Electron affinity
- palladium (Pd): 0.56 eV
- krypton (Kr): no stable anion
- rubidium (Rb): 0.49 eV
- titanium (Ti): 0.076 eV
- barium (Ba): 0.14 eV
- cadmium (Cd): no stable anion
- gold (Au): 2.31 eV
- neon (Ne): no stable anion
- germanium (Ge): 1.23 eV
- uranium (U): 0.31 eV